Simulation summary

crystal; space group; case; method; remark; top zone-centre optical mode [cm^-1]; observed
Ni2As2O7; C2/m; under an applied pressure of 15 GPa; r2SCAN; without LO-TO splitting; 1114; -
Cs2TlCl5; I4mm; -; PET-OMat-S (machine-learned potential); without LO-TO splitting; 261; -
Mg2CdWO6; R3; -; r2SCAN; without LO-TO splitting; 800; -
LaCuGa; P6_3/mmc; -; PET-OMAD-S (machine-learned potential); without LO-TO splitting; 172; -
CaMoO4; C2/m; -; HSE06; without LO-TO splitting; 998; CaMoO4 (I41/a): highest zone-centre phonon 877 cm⁻¹ (Raman spectroscopy)
BiIn3S4; Cc; -; r2SCAN+rVV10; without LO-TO splitting; 305; -
W4CuAl5; P4/mmm; -; PET-OMat-S (machine-learned potential); without LO-TO splitting; 346; -
Na2CdO2; I4/mmm; -; PBEsol; without LO-TO splitting; 625; -
HI3; P2_1/m; -; LDA; without LO-TO splitting; 1949; -
TeOF2; P2_1; -; r2SCAN+rVV10; without LO-TO splitting; 805; -
MnRh2Sb; Fm-3m; with the lattice vectors of MnCo2Sb; HSE06; without LO-TO splitting; 283; -
SrNb2O6; Pbam; -; r2SCAN; without LO-TO splitting; 863; -
Mg2Cd5STe6; R3m; (0001)-plane biaxial strain: +2.4%, cell clamped out of plane; r2SCAN; without LO-TO splitting; 348; -
K4H2ClBr; P2/m; +1.5% biaxial strain in the (001) plane; PBEsol+D3; without LO-TO splitting; 602; -
RhIn2; Fm-3m; -; HSE06; without LO-TO splitting; 163; -
AgZnCl3; Cmc2_1; -; r2SCAN+D3(BJ); without LO-TO splitting; 319; -
CaZn5As4; P-3m1; -; PET-MAD-S 1.6 (machine-learned potential); without LO-TO splitting; 217; -
BeCdSeTe; Pmm2; +1.5% (100) biaxial strain; HISS; without LO-TO splitting; 469; -
NiGe; P4/nmm; (110)-plane biaxial strain: -4.5%, cell clamped out of plane; PBEsol; without LO-TO splitting; 366; -
MgTiCuZn; F-43m; +2% (110) biaxial strain; PBEsol; without LO-TO splitting; 292; -
Al6P2AsSb3; P3m1; +3% (11-20) biaxial strain; PBEsol; without LO-TO splitting; 395; -
Hf2Si; I4/mcm; -; SevenNet-l3i5 (machine-learned potential); without LO-TO splitting; 334; -
CuAl; C2/m; -; r2SCAN; without LO-TO splitting; 387; -
gamma′-TaCo3; -; +1.5% (001) biaxial strain; PET-MAD-S 1.6 (machine-learned potential); without LO-TO splitting; 253; -